Simulation summary

ZrOSe (P4/nmm, no. 129)
functional: r²SCAN+D4
net magnetization: 0.0 μB/atom

CsCuMgTe2 (P3m1)
functional: r²SCAN+rVV10
net magnetization: 0.0 μB/atom

orpiment (As2S3) (P21/c, no. 14), ultrathin sheet, N = 2 layers
functional: rev-vdW-DF2
cleavage energy Ecl: 0.4 J m-2

LaY2PdAg2 (P4/mmm)
functional: DFT (r2SCAN)
E_f: -0.5 eV/atom

rutile-type IrO2, -2.4% biaxial strain parallel to (001)
functional: MACE-MPA-0 (machine-learned potential)
energy difference ΔE with respect to the unstrained lattice: 16.81 meV per atom
average in-plane stress (σxx + σyy)/2 (tensile > 0): -10.66 GPa

GaAl2CrO6 (R3)
functional: r²SCAN+U
mean atomic volume: 9 A^3/atom

MgIn2SnSb4 (magnesium indium tin antimonide) (I-42m, no. 121)
functional: DFT (r2SCAN)
crystal density: 5.10 g/cm3
energy above the lowest-energy combination of other phases: 0 meV per atom

Al2SrB2O7 (R32, no. 155), at the lattice parameters of BaAl2B2O7
functional: r²SCAN+rVV10
remark: doubtful
orientationally averaged effective hole mass (harmonic average): 4.640 mₑ

TaRhSi (tantalum rhodium silicide) (P-62m, no. 189)
functional: DFT (r2SCAN)
net magnetization: 0.0 μB/atom

Na4SnS4 (P-421c)
functional: r²SCAN+rVV10
shear modulus G: 12 GPa
Young's modulus: 32 GPa

Rb2Hg3Se4 (rubidium mercury selenide) (Ibam, no. 72)
functional: r²SCAN+rVV10
−ΔE_rxn for O2 uptake: 3.22 eV per molecule
first-step gravimetric O2 capacity: 4.4 %

Ca2Pt intermetallic (Fm-3m, no. 225)
functional: PBEsol with the coupling to phonons
Sommerfeld constant γ: 1.77 mJ/(mol K²)

bcc Mo, +0.8% biaxial strain parallel to (001)
functional: DFT (PBEsol)
mean atomic volume: 15 A^3/atom
observed: unstrained Mo (Im-3m): volume = 15.58 Å³/atom (diffraction)

W3Ta intermetallic (P42/mmc, no. 131), at the lattice parameters of W3Mo
functional: DFT (PBEsol)
calculated VBM–CBM gap: 0.0 eV

CeRu5Al4 intermetallic (C2/m, no. 12)
functional: DFT (r2SCAN)
net magnetization: 0.0 μB/atom

Fe3CoB2 (iron cobalt boride) (Fmm2, no. 42), (1 1 0) facet, slab thickness = 3.5 Å
functional: DFT (LDA)
mean nearest-neighbour (NN) spacing: 1.956 Å
slab thickness between the outermost nuclei: 2.448 Å
shortest interatomic distance d_min: 1.821 Å

CdPbGeS4 (I-4, no. 82), +1.2% biaxial strain parallel to (001)
functional: HSE06@PBE
calculated smallest direct gap: 3.097 eV

BaLu2ZnO5 (barium lutetium zinc oxide) (Immm, no. 71), NM calculation
functional: DFT (PBE)
crystal density: 8.48 g/cm3
cohesive energy Ec: 5.78 eV/atom

Cs3Sc2Cl9 (R3m)
functional: r²SCAN+rVV10
crystal density: 3.25 g/cm3
energy above the lowest-energy combination of other phases: -43 meV per atom
cohesive energy Ec: 4.16 eV/atom

MnBrCl (P21212, no. 18)
functional: r²SCAN+U+rVV10
calculated smallest direct gap: 3.75 eV

NiCrVO5 (nickel chromium vanadium oxide) (C2/c, no. 15)
functional: DFT (r2SCAN)
E_f: -2.2 eV/atom

CuAu intermetallic (Imma, no. 74)
functional: DFT (PBE)
E_f: -0.1 eV/atom
observed: CuAu (CuAu I, P4/mmm): formation enthalpy = -17.9 kJ/mol (298 K)

TaCu3Se2S2 (Cmm2, no. 35)
functional: hybrid DFT (HSE06)
calculated smallest direct gap: 3.14 eV

Al2InPAs2 (I-4m2, no. 119), +1.5% biaxial strain parallel to (001)
functional: PET-OMat-S (machine-learned potential)
mean atomic volume: 25 A^3/atom